Calculated properties

low-temperature tetragonal (LTT) NiNd₂O₄ / r2SCAN+U / volume 13.2 Å³ per atom; vs lab value: volume 12.93 Å³/atom (diffraction)
SnYTe₃ (space group C2/m) / r2SCAN+rVV10 / mean Bader basin volume (Y) 16.7 Å³ / mean Bader basin volume (Sn) 27.7 Å³ / mean Bader basin volume (Te) 40.5 Å³
BiTlLi₂Cl₆ (space group R3̄) / r2SCAN+rVV10 shifted to the HSE06 gap / onset of direct absorption at 1 per μm 4.19 eV / calculated onset above band gap 0.09 eV / onset of direct absorption at 10 per μm 4.61 eV / direct absorption at 589 nm 0.00 per μm / efficiency of an ideal solar cell 0.5 μm thick by direct absorption 0.0 %
AgAu₅ (space group P4/mmm) / MACE-MPA-0 (machine-learned potential) / lowest optical phonon at the zone centre (negative if imaginary) 34.10 cm⁻¹
AlPtTa (space group F4̄3m) / mBEEF / electron effective mass 0.12 electron masses
ordered Hg₀.₅Cd₀.₅S (space group Pmn2₁), Sm_Hg, in the growth that favours it most / r2SCAN+rVV10 with HSE06 band edges / formation energy with Fermi level at valence band top (charge +1) -0.02 eV / formation energy with Fermi level at valence band top (charge 0) 1.21 eV / formation energy with Fermi level at valence band top (charge -1) 3.21 eV
AuPd₆La₂B (space group C2/m) / DFT-r2SCAN / width of hyperbolic range 0.00 eV / mean interband ε2 from 800 to 2500 nm 34
PdBi₂Li₈O₁₀ (space group C2/m) / DFT-r2SCAN / isochoric specific heat at 298 K 0.556 J/(g K)
GaZnNiRh (space group F4̄3m) / DFT-r2SCAN / lattice constant a 5.869 Å / density 9.747 g/cm³ / mean distance to the nearest neighbour 2.541 Å / shortest distance from Zn to its first shell of neighbours 2.541 Å / longest distance from Zn to its first shell of neighbours 2.541 Å
Li5Fe4Co2As6 (space group Pmm2) / DFT-r2SCAN / volume 17.1 Å³ per atom
CaCu2S2 (space group P-3m1), interstitial S / r2SCAN with HSE06 band edges (remark: further charges may be stable) / zero phonon line (hole capture at charge -2) 1.65 eV / relaxation energy (hole capture at charge -2) 0.30 eV / mean phonon energy (hole capture at charge -2) 24 meV / lower bound on the Huang Rhys factor (hole capture at charge -2) 12.5 / classical barrier to nonradiative capture (hole capture at charge -2) 1.52 eV / emission peak if radiative (hole capture at charge -2) 1.35 eV
TaBe (space group Cmcm) / DFT-PBEsol / volume 12.8 Å³ per atom
Ir₈YSr₃ (space group R3m) / DFT-r2SCAN / formation energy -0.46 eV per atom
F-43m ZnSe(110) on Cmcm Sr3Sn2O7(100), fit 2 / r2SCAN+rVV10 / work of separation 0.463 J/m² / shortest distance across 1.93 Å / interface dipole 1.65 eV
Na4BiH (space group C2/m) / r2SCAN+rVV10 shifted to the HSE06 gap / calculated onset above band gap 0.19 eV / onset of direct absorption at 10 per μm 1.73 eV / direct absorption at 589 nm 32 per μm / efficiency of an ideal solar cell 0.5 μm thick by direct absorption 27.2 %
Ta₂CoBa₃O₉ (space group P3̄m1) / r2SCAN+U / bulk over shear modulus 1.91 / longitudinal sound speed 5.72 km/s / transverse sound speed 3.18 km/s / mean sound speed 3.54 km/s / Debye temperature 440 K / minimum lattice thermal conductivity 1.2 W/(m K)
Zr₅O₂N (space group C2/c) / DFT-r2SCAN / electrons per atom (filled shells, Zr 4d) 2.8 / band centre from the Fermi level (filled shells, Zr 4d) -2.24 eV / electrons per atom (filled shells, O 2p) 4.9 / band centre from the Fermi level (filled shells, O 2p) -6.96 eV / electrons per atom (filled shells, N 2p) 4.1 / band centre from the Fermi level (filled shells, N 2p) -4.94 eV
Cu₂O₅S (space group C2/m) / DFT-PBE / lattice constant a 9.526 Å / lattice constant b 6.436 Å / lattice constant c 7.937 Å / cell angle β 123.91 degrees; vs lab value: a = 9.37, b = 6.319, c = 7.639 Å (on the paper's own axes)
filled skutterudite Ru₄SrSb₁₂ / DFT-r2SCAN / interband ε2 (0.5 eV) 31 / interband ε2 (0.75 eV) 13 / interband ε2 (1 eV) 10 / interband ε2 (1.25 eV) 7.4 / interband ε2 (1.5 eV) 6.8 / interband ε2 (2 eV) 17
I4/mmm In(101) on P63/mmc SrCuAs(0001) / r2SCAN+rVV10 / shortest distance across 2.68 Å / interface dipole 1.85 eV
Rh₅La₂B₄ (space group Fmmm), (001) surface, terminated by 2 B, with La beneath and, on the other side, terminated by 3 Rh, with 2 B beneath / DFT-r2SCAN / mean surface energy 2.10 J/m² / mean tensile surface stress averaged over directions 1.1 N/m
In₆Au₃Ba₂ (space group P6̄2m) / DFT-r2SCAN / width of hyperbolic range 0.00 eV / mean interband ε2 from 800 to 2500 nm 44
Cd₂SiTe₄ (space group I4̄2m) / r2SCAN+rVV10 shifted to the HSE06 gap / refractive index at long wavelengths 2.73 / electronic permittivity 7.45 / refractive index at 589 nm 3.06 / birefringence at long wavelengths 0.069 / birefringence at 589 nm 0.055 / onset of direct absorption at 1 per μm 2.53 eV
Al₂Au₇Mg (space group I4/mmm) / DFT-r2SCAN / plasma frequency 7.28 eV / rms Fermi velocity 11.5 ×10⁵ m/s / resistivity times mean free path 11.1 ×10⁻¹⁶ Ω m² / lowest plasma frequency 6.89 eV / highest plasma frequency 7.46 eV / resistivity times mean free path along best axis 10.5 ×10⁻¹⁶ Ω m²
SnAl₂O₄ (space group Ama2), gap: HSE06, wavelength: 589, thickness: 500 / an independent-particle absorption spectrum (r2SCAN, shifted to HSE06's gap) / calculated height of the onset of absorption above the band gap 0.05 eV / refractive index at 589 nm 1.89 / birefringence at 589 nm 0.103
Ga₂Pt₂MgY (space group P3̄m1) / DFT-r2SCAN / field gradient Vzz (Ga) 11.4 ×10²¹ V/m² / field gradient's asymmetry (Ga) 0.00 / quadrupole coupling size (Ga) 47.3 MHz / highest NQR line (Ga) 23.6 MHz
Mn6Sn2CN (space group C2/m) / BEEF-vdW / density of states within about 0.4 eV of the Fermi level 0.758 states/eV per atom / spin polarisation near the Fermi level -32.41 % / largest spin moment on one atom 2.713 μB
NbZr₃S₈ (space group R3̄m) / DFT-r2SCAN (remark: doubtful: it includes the strain energy of another functional's geometry) / formation energy -1.62 eV per atom
AuCuPd₂ (space group R3m) / DFT-r2SCAN / absorption of a small sphere in water (400 to 700 nm) 19 μm²/μm³ / absorption of a small sphere in water (700 to 1350 nm) 4.3 μm²/μm³
diamond-cubic Ge (space group Fd3̄m), Hᵢ–P_Ge center / DFT-r2SCAN / binding energy (positive if they attract) (P_Ge(+1) + H_i(-1) → P_Ge–H_i(0)) 0.80 eV
malayaite (SnCaSiO₅) / LAK / lattice constant a 6.732 Å / lattice constant b 8.949 Å / lattice constant c 7.212 Å / cell angle β 113.54 degrees; vs lab value: a = 6.668 Å (X-ray diffraction, on the paper's own axes)
Sn₂NiFeNb₂ (space group I4̄2d) / DFT-r2SCAN / field gradient Vzz (Nb) -2.76 ×10²¹ V/m² / field gradient's asymmetry (Nb) 0.78 / quadrupole coupling size (Nb) 21.4 MHz / highest NQR line (Nb) 3.38 MHz / field gradient Vzz (Fe) 0.87 ×10²¹ V/m² / field gradient's asymmetry (Fe) 0.00